The electron affinity of the Rb atom is 47 kJ/mol.

The electron affinity of Sr is 5.0 kJ/mol.

The electron affinity of the Y atom is 30 kJ/mol.

The electron affinity of Zr is 42 kJ/mol.

Nb's electron affinity is 89 kJ/mol.

The element Mo has an electron affinity of 72 kJ/mol.

Ru has an electron affinity of 101 kJ/mol.

The electron affinity of the Rh atom is 110 kJ/mol.

Pd's electron affinity is 54 kJ/mol.

For Ag, the electron affinity is 126 kJ/mol.